Researchers measured Na3ScSi2O7 (Pnma, 52 atoms per cell, diffraction) and found that its conventional cell volume is 655 Å³, or 12.60 Å³ per atom.

When CeAsSe (Pnma, Z = 8, 295 K, diffraction) is measured, the conventional cell volume is 595.7 Å³, or 24.82 Å³ per atom.

Researchers measured LiEuH3 (inverse perovskite, Pm-3m, 5 atoms per cell, X-ray diffraction) and found that its conventional cell volume is 54.7 Å³, or 10.94 Å³ per atom.

When LiZr2(PO4)3 (α, Nasicon type, R-3c, hexagonal axes, Z = 6, 873 K, neutron powder diffraction) is measured, the conventional cell volume is 1516 Å³, or 14.04 Å³ per atom.

Researchers measured C7H7ClN2 (Cc, 68 atoms per cell, 293 K, diffraction) and found that its conventional cell volume is 716.6 Å³, or 10.54 Å³ per atom.

When Rb2TcNO2F5 (Cmcm, Z = 4, 200 K, diffraction) is measured, the conventional cell volume is 796.3 Å³, or 18.10 Å³ per atom.

Researchers measured La2Ni5C3 (P4/mbm, Z = 2, tetragonal) and found that its conventional cell volume is 279.6 Å³, or 13.98 Å³ per atom.

Researchers measured CaRu2P2 (I4/mmm, 10 atoms per cell, X-ray diffraction) and found that its conventional cell volume is 160 Å³, or 16.00 Å³ per atom.

When Be22Re (complex cubic, Fd-3m, 184 atoms per cell) is measured, the conventional cell volume is 1545 Å³, or 8.40 Å³ per atom.

Researchers measured NiSb2 (Pnnm, 6 atoms per cell) and found that its conventional cell volume is 124.9 Å³, or 20.82 Å³ per atom.

When SnAs (rock-salt, Fm-3m, Z = 4) is measured, the conventional cell volume is 187.1 Å³, or 23.39 Å³ per atom.

Researchers measured LiCaSb (Pnma, 12 atoms per cell) and found that its conventional cell volume is 293.6 Å³, or 24.46 Å³ per atom.